First-principles data

- KPa2O5F [P4/mmm]: r2SCAN shifted to the HSE06 gap+SOC long-wavelength refractive index 1.83, high-frequency dielectric constant 3.35, refractive index at a wavelength of 589 nm 1.86, long-wavelength birefringence 0.132, Δn(589 nm) 0.142, Abbe number Vd 35
- 4H-carborundum, Al–Mg defect pair (Al_Si–Mg_Si): DFT-HSE06 net spin moment at charge -2 1 μ_B, net spin moment at charge -3 0 μ_B
- Pd3As2Se4 [Pbca]: DFT-PBEsol E_form -0.36 eV atom⁻¹
- tetragonal HfPbO4 [I-4m2]: DFT-r2SCAN E_form -2.38 eV atom⁻¹
- D1a WNi4, +1.5% biaxial strain in the (110) plane: DFT-r2SCAN V/N 11.5 Å^3/atom; vs measured: unstrained WNi4 (I4/m): volume = 11.67 Å³/atom (diffraction)
- tetragonal Y2Rh5P2 [P4/mmm]: DFT-r2SCAN plasma energy 3.41 eV, root-mean-square Fermi velocity 4.56 ×10⁵ m/s, ρ0λ product 20.9 ×10⁻¹⁶ Ω m², ωp,min 3.37 eV, ωp,max 3.48 eV, best-axis ρλ 20.4 ×10⁻¹⁶ Ω m²
- Ba2ReO5 [Pnma]: DFT-r2SCAN Ba phonon band center 98 cm-1, Re phonon band center 187 cm-1, O phonon band center 390 cm-1
- rhombohedral Ca2Mg3Ga [R-3m]: DFT-r2SCAN zz component of the Ca electric-field-gradient tensor in its principal axis system -1.14 ×10²¹ V/m², EFG asymmetry parameter η at the Ca site 0.00, magnitude of e²qQ/h at the Ca site 1.12 MHz, highest Ca NQR frequency 0.241 MHz, zz component of the Mg electric-field-gradient tensor in its principal axis system -0.38 ×10²¹ V/m², EFG asymmetry parameter η at the Mg site 0.42
- trigonal CoPtSbO6 [P-31c]: r2SCAN+U magnetic moment per atom 0.44 μ_B/atom
- tetragonal CaLa3In4 [P4/mmm]: DFT-r2SCAN elastic tensor component C11 57.3 GPa, elastic tensor component C12 39.4 GPa, elastic tensor component C13 44.0 GPa, elastic tensor component C33 59.8 GPa, elastic tensor component C44 37.5 GPa, elastic tensor component C66 41.8 GPa
- monoclinic CaNp4O12 [C2/m]: DFT-HSE06 computed minimum direct band gap 2.54 eV
- orthorhombic CoFeTa4O12 [Cmmm]: r2SCAN+U hull distance 0.0 meV atom⁻¹, mass density 8.23 g/cm³, spin-orbit-corrected formation energy per atom -2.838 eV atom⁻¹
- monoclinic Sr2TaNbF14 [Pm]: DFT-PBEsol (remark: without LO-TO splitting) highest-frequency Γ mode without LO–TO splitting 647 cm-1
- monoclinic diarsenic triselenide: r2SCAN+rVV10 V/N 26.2 Å^3/atom; vs measured: volume = 25.62 Å³/atom (diffraction)
- LaAu2(SO4)4 [C2/m], (100) surface, ending in 2 O over 2 O, from the bulk band edges: DFT-HSE06 surface ionisation energy 8.49 eV
- tetragonal silicon ditelluride [I-42d], hole-type charge carriers: HSE06+SOC thermopower S with 1e+18 carriers/cm³ at 300 K 403 uV/K, thermopower S with 1e+19 carriers/cm³ at 300 K 214 uV/K, thermopower S with 1e+20 carriers/cm³ at 300 K 80 uV/K, thermopower S with 1e+21 carriers/cm³ at 300 K 51 uV/K